| Formula | Space group | Case | lab value | Functional | Remark | Result |
|---|---|---|---|---|---|---|
| tetragonal NbFe2B2 | I4/mmm, no. 139 | - | - | r2SCAN+SOC | - | orbital contribution to the Nb magnetic moment with spins oriented along the c axis 0.001 μ_B; orbital contribution to the Fe magnetic moment with spins oriented along the c axis 0.034 μ_B |
| rhombohedral TlBiTe2 | R-3m, no. 166 | lead-on-bismuth substitution | - | r2SCAN+rVV10 with HSE06 band edges | - | (0/-) charge transition level above the VBM 0.00 eV; (0/-) charge transition level below the CBM 0.67 eV |
| SrGeSe3 | C2/m | - | - | r2SCAN+rVV10 | - | effective mass of electrons 0.34 m₀ |
| trigonal MgTe | P3m1, no. 156 | - | MgTe (P63mc): volume = 33.00 Å³/atom (diffraction) | PET-MAD-S 1.6 (machine-learned potential) | - | average volume per atom 33.8 Å^3/atom |
| Y3Ir2PdIn2Sn | Amm2 | - | - | DFT (r2SCAN) | - | interband ε2 at 0.5 eV 42; interband ε2 at 0.75 eV 29; interband ε2 at 1 eV 32; interband ε2 at 1.25 eV 23; interband ε2 at 1.5 eV 22; interband ε2 at 2 eV 15 |
| orthorhombic Ba2Au5Ge | Imm2, no. 44 | - | - | DFT (r2SCAN) | - | nearest-neighbour Au–Ge distance 2.57 Å; nearest-neighbour Ba–Au distance 3.39 Å |
| monoclinic Ag2MnCr2Se6 | C2/m, no. 12 | (010)-oriented surface, terminated by CrSe2 over Ag | - | DFT (r2SCAN) | - | isotropic surface stress f (tensile positive) 0.8 N/m |
| CsFe2Se3 | Cmcm | - | - | r2SCAN+rVV10 | - | ΔE to next VB (same spin) 0.00 eV |
| trigonal MgZn2N2 | P-3m1, no. 164 | - | - | DFT (r2SCAN) | - | mean static relative permittivity εs 29.3; average polar optical phonon (POP) energy 61 meV; mean phonon frequency 37 meV |
| monoclinic Hg2(AsO4)F | C2/c, no. 15 | silicon-on-arsenic substitution | - | r2SCAN with HSE06 band edges | further charges may be stable | ZPL position for electron capture by a center of charge 0 1.47 eV; relaxation energy E_rel (electron capture, initial charge 0) 0.90 eV; average phonon energy for electron capture in charge state 0 52 meV; lower bound on the HR factor for electron capture at charge 0 17.3; classical nonradiative multiphonon (NMP) barrier for electron capture in charge state 0 0.09 eV |
| tetragonal GdMnSi | P4/nmm, no. 129 | - | - | DFT (r2SCAN) | - | nearest-neighbour Mn–Si distance 2.55 Å; nearest-neighbour Gd–Si distance 3.00 Å |
| orthorhombic Cs4Mg3F10 | Cmce, no. 64 | - | - | hybrid DFT (HSE06) | - | high-frequency dielectric constant ε∞ 2.14; refr. index 1.46; birefringence 0.009; below-gap reflectance 0.036; electronic polarizability αe 20.0 Å³ per formula unit |
| tetragonal Er2RuIn | P4/mmm, no. 123 | - | - | DFT (r2SCAN) | - | mean Er Bader volume 16.5 Å³; mean Ru Bader volume 25.8 Å³; mean In Bader volume 30.3 Å³ |
| monoclinic Pd2ZrTe3 | P2_1/m, no. 11 | - | - | r2SCAN+rVV10 | - | layer strain upon isolation from the bulk -0.9 %; bulk interlayer spacing 6.67 Å; shortest interlayer contact 3.73 Å |
| monoclinic MnRuAs4 | P2/m, no. 10 | - | - | MACE-MPA-0 (machine-learned potential) | without LO-TO splitting | highest Γ-point phonon frequency 236 cm^-1 |
| tetragonal ScPd2Ag | P4/mmm, no. 123 | - | - | r2SCAN+D3(BJ)-ATM+SOC | - | average volume per atom 16.1 Å^3/atom |
| rhombohedral RbLiTlSb | R3m, no. 160 | - | - | SCAN | - | theoretical Eg^dir 0.976 eV |
| triclinic C20H14F4I2N4O2 | P-1, no. 2 | - | - | r2SCAN+rVV10 shifted to the HSE06 gap | - | refractive index (589 nm, 37° from c) 1.69; n (λ = 589 nm, E at 26° to b) 1.77; principal refractive index at 589 nm (53° from a) 2.03 |
| Be4Ga2Ge3SiN10 | C2 | - | - | r2SCANh | - | formation energy -0.85 eV/atom |
| hexagonal Th5Ru19P12 | P-62m, no. 189 | - | - | DFT (r2SCAN) | - | ρ 10.41 g/cc; E_hull (compound itself excluded from the hull) -56 meV/atom; cohesive energy (E_coh) 6.24 eV/atom; density of states at the Fermi level 0.37 per eV per atom |
| hexagonal La2CoSi3 | P6/mmm, no. 191 | - | - | DFT (r2SCAN) | - | single-crystal elastic constant C11 200 GPa; single-crystal elastic constant C12 45.9 GPa; single-crystal elastic constant C13 36.6 GPa; single-crystal elastic constant C33 142 GPa; single-crystal elastic constant C44 60.9 GPa |
| orthorhombic Be3SiPS2Cl3 | C222, no. 21 | - | - | r2SCAN+rVV10 | - | bulk modulus 35 GPa |
| rhombohedral Sc8As3P3S | R-3m, no. 166 | - | - | DFT (r2SCAN) | - | formation energy -1.59 eV/atom |
| monoclinic YFeI | C2/m, no. 12 | - | - | rev-vdW-DF2 | - | lattice parameter a 6.780 Å; b lattice parameter 3.919 Å; cell length c 11.65 Å; ρ 5.830 g/cc; mean NN distance 2.772 Å; average distance between Fe and its 3 nearest neighbours 2.263 Å |